DFT results

| crystal | symmetry | case | theory | result | lab value |
|---|---|---|---|---|---|
| As6 Cd6 Ra1 Sr2 | P-31m | - | r2SCAN0 | calculated smallest direct gap 1.589 eV | - |
| F6 He2 Sr1 Ti1 | Fm-3m | - | DFT-HSE06 | calculated smallest direct gap 7.222 eV | - |
| TiZr3SSe7 | P3m1 | +3.6% biaxial strain in the (0001) plane, other dimensions held | r2SCAN+D3(BJ) | calculated smallest direct gap 0.321 eV | - |
| ZrSSe | P3m1 | - | HSE06+D3 | calculated smallest direct gap 2.071 eV | - |
| Cl1 Ge1 H3 | Cmc21 | - | HSE12 | calculated smallest direct gap 6.677 eV; hole mass (harmonic mean over directions) 1.533 m_e | - |
| Mg1 Pb2 S1 Se2 | P-3m1 | - | HSE12s | calculated smallest direct gap 1.107 eV | - |
| Al1 B1 In1 P3 | Imm2 | - | DFT-HSE06 | calculated smallest direct gap 1.211 eV | - |
| chalcopyrite BeGeN2 | - | +2.4% biaxial (001) strain at constant perpendicular cell length | TM | calculated smallest direct gap 3.120 eV | unstrained BeGeN2 (Pmc21): band gap 4.9 eV (powder, diffuse reflectance) |